DFT results

1T-titanium diselenide by r²SCAN+rVV10 -> single-crystal elastic constant C11 119 GPa, single-crystal elastic constant C12 26.6 GPa, single-crystal elastic constant C13 13.0 GPa, single-crystal elastic constant C33 38.4 GPa, single-crystal elastic constant C44 13.7 GPa, single-crystal elastic constant C14 -4.2 GPa; vs observed: C11 120 GPa, C12 42 GPa, C33 39 GPa, C44 14.3 GPa
PbNiPuO6 (P-31c, #163) by DFT-HSE06 -> maximum magnitude of the atomic-sphere moment μ(Pu) 2.03 μ_B, maximum magnitude of the atomic-sphere moment μ(Ni) 1.67 μ_B
silver gallium telluride (AgGaTe2) (R3m, #160) by r²SCAN+rVV10 -> spectral reflectance R(λ) at 450 nm 30 %, spectral reflectance R(λ) at 550 nm 26 %, spectral reflectance R(λ) at 633 nm 25 %, spectral reflectance R(λ) at 650 nm 25 %
HfTi2Ni2Si3 (Pm, #6), Cu on the Ni site (5-fold site), substitution level 1/8 by DFT-r2SCAN -> substitutional energy 0.9 eV
Sr2Rh5InB2 (P4/mbm, #127) by DFT-r2SCAN -> interband imaginary permittivity ε″ at 0.5 eV 78, interband imaginary permittivity ε″ at 0.75 eV 28, interband imaginary permittivity ε″ at 1 eV 18, interband imaginary permittivity ε″ at 1.25 eV 15, interband imaginary permittivity ε″ at 1.5 eV 16, interband imaginary permittivity ε″ at 2 eV 14
ZnTa4S8 (F-43m, #216) by DFT-r2SCAN -> DOS effective mass m_d* of the conduction band 1.8 m₀, conduction-band effective DOS at 300 K 5.8e+19 cm^-3, ΔE to next CB 0.63 eV, effective mass (holes) 2.2 m₀, density of states effective mass of holes 9.8 m₀, effective density of states in the valence band at 300 K 7.7e+20 cm^-3
Ca3Ir4Sn13 (Pm-3n) by DFT-r2SCAN -> N(E_F) 0.49 per eV per atom
P63/mmc Ta4AlC3(0001) on P-421m BaS3(100) by r²SCAN+rVV10 with HSE06 band edges (remark: this method failed a lab check: a barrier's change between two metals on one substrate) -> n-SBH 2.08 eV, p-SBH 0.37 eV